First-principles data

r2SCAN+D3(BJ) predicts that GaS (space group R-3m) (-0.5% uniaxial strain along [0001]) has a lowest optical phonon at the zone centre (negative if imaginary) of 83.25 cm⁻¹, a mean lattice thermal conductivity at 300 K of 23.01 W/(m K), a lattice thermal conductivity across the c axis at 300 K of 33.06 W/(m K), a lattice thermal conductivity along the c axis at 300 K of 2.926 W/(m K) and a mean lattice thermal conductivity at 300 K with a single isotope of each element of 24.26 W/(m K). In the lab, unstrained GaS (P63/mmc) shows a thermal conductivity of 10 W/(m K) (single crystal, in the basal plane, 295 K, steady-state heat flow).
SevenNet-l3i5 (machine-learned potential) gives KCuO (space group I4/mmm) (+3% biaxial strain in the (001) plane, other dimensions held) a lowest optical phonon at the zone centre (negative if imaginary) of 57.73 cm⁻¹.